rhombohedral Al4C3 in R-3m, +0.75% biaxial strain in the (11-20) plane
functional: PET-OMAD-S (machine-learned potential)
volume: 11.6 Å3/atom
observed: unstrained Al4C3 (R-3m): volume = 11.42 Å³/atom (diffraction)

Zr2Mn2Ge2C in I4/mmm
functional: DFT (r2SCAN)
volume: 15.5 Å3/atom